Reported measurements

As measured, BaCuTeF (P4/nmm, 8 atoms per cell, cell quoted from ICSD entry 245624) is found to have a volume of the conventional unit cell of 183.9 Å³.